Computed values

Measurements on V2CaO6 (C2/m) find a bulk modulus of 49.1 GPa (powder, high-pressure synchrotron X-ray diffraction).
Q: What does r²SCAN give for V2CaO6 (#12)?
A: The bulk modulus K is 62 GPa.

Task: estimate the r²SCAN+rVV10 result for C16H8S3 (#31).
Answer: bulk modulus K 14 GPa

Task: estimate the r²SCAN result for ZnIrRhZr (#216).
Answer: bulk modulus K 205 GPa

Q: What does r²SCAN give for Sc3GeS2 (#71)?
A: The bulk modulus K is 94 GPa.

Task: estimate the r²SCAN+D4 result for BiPtAc2Sb (#187).
Answer: bulk modulus K 72 GPa

Q: What does r²SCAN+rVV10 give for AuPS4 (P-1)?
A: The bulk modulus K is 15 GPa.

Q: What does r²SCAN+rVV10 give for HoO2H2Cl (#11)?
A: The bulk modulus K is 61 GPa.

Q: What does r²SCAN give for AgCu3Li3 (#187)?
A: The bulk modulus K is 67 GPa.

Q: What does r²SCAN give for C15 Cr2Ta?
A: The bulk modulus K is 260 GPa.

Task: estimate the r²SCAN result for In8AuPd6 (#148).
Answer: bulk modulus K 108 GPa

Task: estimate the r²SCAN+rVV10 result for Bi2Ba5O2 (#123).
Answer: bulk modulus K 40 GPa

Task: estimate the r²SCAN result for CuPtCo4 (#174).
Answer: bulk modulus K 212 GPa

Q: What does r²SCAN give for Ga6NbTi (#123)?
A: The bulk modulus K is 125 GPa.

Task: estimate the r²SCAN result for PtGeTe (P213).
Answer: bulk modulus K 121 GPa

Q: What does HSEsol give for α-quartz-type GaAsO4 (#152)?
A: The bulk modulus K is 34 GPa.

Task: estimate the r²SCAN result for GaFe2Y (#51).
Answer: bulk modulus K 89 GPa

Q: What does HISS give for ZnAu2Pd2 (#139)?
A: The bulk modulus K is 151 GPa.

Q: What does GGA-PBEsol give for GaKRbF5 (#47)?
A: The bulk modulus K is 25 GPa.

Q: What does r²SCAN+U give for FeMgF4 (#65)?
A: The bulk modulus K is 109 GPa.

When CdS (P63mc) is measured, the bulk modulus is 62 GPa.
Q: What does HSEsol give for zinc-blende CdS?
A: The bulk modulus K is 65 GPa.

Task: estimate the SevenNet-0 (machine-learned potential) result for MoCuFeAl (P4mm) (remark: doubtful: it relaxed to a cell whose proportions differ from the given one's by over 8%).
Answer: bulk modulus K 189 GPa

Q: What does r²SCAN give for TlH3As4O12 (#1)?
A: The bulk modulus K is 31 GPa.

Task: estimate the HSE result for NiPtRu2N (#123) (pressurized to 10 GPa).
Answer: bulk modulus K 343 GPa

Task: estimate the r²SCAN result for Ca3SiP4 (#62).
Answer: bulk modulus K 54 GPa